DFT results

We ran r²SCAN on hexagonal HfNiGa (P6̄2m) and found that its shear elastic modulus is 92 GPa and its elastic modulus is 233 GPa. We ran r2SCAN+rVV10 on trigonal SiPF (P3m1) and found that its shear elastic modulus is 22.5 GPa, its elastic modulus is 54.8 GPa, its lateral contraction ratio ν is 0.22, its crystal density is 2.26 g/cm³, its inverse volume compressibility is 20.6 GPa and its universal elastic anisotropy (A_U) is 9.5. When tetragonal Ti₅RhIr₄ (P4/mmm) is calculated with r²SCAN, the shear elastic modulus is 82.8 GPa, the elastic modulus is 222 GPa, the lateral contraction ratio ν is 0.34, the crystal density is 12.4 g/cm³, the inverse volume compressibility is 237 GPa and the universal elastic anisotropy (A_U) is 0.32. When triclinic SrAg₂SnSe₃S (P1) is calculated with r2SCAN+rVV10, the shear elastic modulus is 14.2 GPa, the elastic modulus is 38.0 GPa, the lateral contraction ratio ν is 0.34, the crystal density is 5.58 g/cm³, the inverse volume compressibility is 38.0 GPa and the universal elastic anisotropy (A_U) is 0.75. We ran r2SCAN+rVV10 on NaCl-type samarium bismuthide and found that its shear elastic modulus is 35.9 GPa, its elastic modulus is 89.6 GPa, its lateral contraction ratio ν is 0.25, its crystal density is 9.16 g/cm³, its inverse volume compressibility is 59.3 GPa and its universal elastic anisotropy (A_U) is 1.5. Measurements on it find a bulk modulus of 68 GPa (synchrotron powder XRD under pressure at room temperature). We ran r²SCAN on cubic Li₂CuSn (F4̄3m) and found that its shear elastic modulus is 36.6 GPa, its elastic modulus is 90.6 GPa, its lateral contraction ratio ν is 0.24, its crystal density is 5.32 g/cm³, its inverse volume compressibility is 58.0 GPa and its universal elastic anisotropy (A_U) is 1.9. When tetragonal La₂Ir₄Ga₃Ge (P4̄m2) is calculated with r²SCAN, the shear elastic modulus is 37.2 GPa, the elastic modulus is 103 GPa, the lateral contraction ratio ν is 0.38, the crystal density is 11.7 g/cm³, the inverse volume compressibility is 148 GPa and the universal elastic anisotropy (A_U) is 0.04. We ran r²SCAN on monoclinic Sr₂Au₂In (C2/c) and found that its shear elastic modulus is 17.5 GPa, its elastic modulus is 46.6 GPa, its lateral contraction ratio ν is 0.34, its crystal density is 8.23 g/cm³, its inverse volume compressibility is 45.9 GPa and its universal elastic anisotropy (A_U) is 0.45. When tetragonal Mg₂Cd₃TeS₄ (I4̄m2) is calculated with r2SCAN+rVV10, the shear elastic modulus is 16 GPa and the elastic modulus is 44 GPa. When monoclinic Mn₃Ga₂Al₂ (C2/m) is calculated with r²SCAN, the shear elastic modulus is 71.1 GPa, the elastic modulus is 172 GPa, the lateral contraction ratio ν is 0.21, the crystal density is 6.01 g/cm³, the inverse volume compressibility is 99.0 GPa and the universal elastic anisotropy (A_U) is 0.59. We ran r²SCAN on orthorhombic LiGdO₂ (Pnma) and found that its shear elastic modulus is 56.9 GPa, its elastic modulus is 147 GPa, its lateral contraction ratio ν is 0.29, its crystal density is 6.30 g/cm³, its inverse volume compressibility is 119 GPa and its universal elastic anisotropy (A_U) is 0.26. When cubic TaRuRhZn (F4̄3m) is calculated with r²SCAN, the shear elastic modulus is 114 GPa, the elastic modulus is 297 GPa, the lateral contraction ratio ν is 0.30, the crystal density is 12.9 g/cm³, the inverse volume compressibility is 247 GPa and the universal elastic anisotropy (A_U) is 0.12. We ran DFT-LDA on Zr2Mo3C5 (P-6m2) and found that its shear elastic modulus is 209 GPa and its elastic modulus is 517 GPa. We ran r²SCAN on orthorhombic SrPdSn₂ (Cmcm) and found that its shear elastic modulus is 21.9 GPa, its elastic modulus is 58.1 GPa, its lateral contraction ratio ν is 0.32, its crystal density is 7.03 g/cm³, its inverse volume compressibility is 51.2 GPa and its universal elastic anisotropy (A_U) is 1.4. When tetragonal iron aluminate (I4₁/amd) is calculated with r2SCAN+U, the shear elastic modulus is 86 GPa and the elastic modulus is 227 GPa. When FeAl2O4 (hercynite spinel, Fd-3m) is measured, the shear modulus is 84 GPa. When hexagonal TaMoSi (P6̄2m) is calculated with r²SCAN, the shear elastic modulus is 132 GPa, the elastic modulus is 335 GPa, the lateral contraction ratio ν is 0.27, the crystal density is 11.1 g/cm³, the inverse volume compressibility is 244 GPa and the universal elastic anisotropy (A_U) is 0.12. We ran r²SCAN on Ba6Mg11F34 (P-1) and found that its shear elastic modulus is 37.8 GPa, its elastic modulus is 95.5 GPa, its lateral contraction ratio ν is 0.26, its crystal density is 4.30 g/cm³, its inverse volume compressibility is 66.6 GPa and its universal elastic anisotropy (A_U) is 0.24. We ran r²SCAN on orthorhombic CaGaAl (Pnma) and found that its shear elastic modulus is 38.1 GPa, its elastic modulus is 93.5 GPa, its lateral contraction ratio ν is 0.23, its crystal density is 3.53 g/cm³, its inverse volume compressibility is 56.6 GPa and its universal elastic anisotropy (A_U) is 0.55. When La2GeS5 (P21/c) is calculated with r²SCAN, the shear elastic modulus is 28.6 GPa, the elastic modulus is 74.0 GPa, the lateral contraction ratio ν is 0.29, the crystal density is 4.41 g/cm³, the inverse volume compressibility is 59.1 GPa and the universal elastic anisotropy (A_U) is 0.30. In the lab, La2GeS5 (P21/c) shows a density of 4.45 g/cm³ (monoclinic). We ran r²SCAN on orthorhombic La₂YRhAl₃Si₂ (Amm2) and found that its shear elastic modulus is 51.6 GPa, its elastic modulus is 129 GPa, its lateral contraction ratio ν is 0.25, its crystal density is 5.27 g/cm³, its inverse volume compressibility is 82.9 GPa and its universal elastic anisotropy (A_U) is 1.3. We ran GGA-PBEsol on orthorhombic VCr₂C₂ (Cmc2₁) and found that its shear elastic modulus is 162 GPa and its elastic modulus is 417 GPa. We ran r²SCAN on monoclinic CaLa₂F₈ (C2/m) and found that its shear elastic modulus is 40.1 GPa, its elastic modulus is 104 GPa, its lateral contraction ratio ν is 0.30, its crystal density is 5.28 g/cm³, its inverse volume compressibility is 80.3 GPa and its universal elastic anisotropy (A_U) is 1.1. We ran r²SCAN on Ni2Mo6N9 (P63/mcm) and found that its shear elastic modulus is 159 GPa and its elastic modulus is 400 GPa. We ran r²SCAN on tetragonal Sc₅SbAs₄ (I4/m) and found that its shear elastic modulus is 54.9 GPa, its elastic modulus is 136 GPa, its lateral contraction ratio ν is 0.24, its crystal density is 4.99 g/cm³, its inverse volume compressibility is 86.3 GPa and its universal elastic anisotropy (A_U) is 0.47.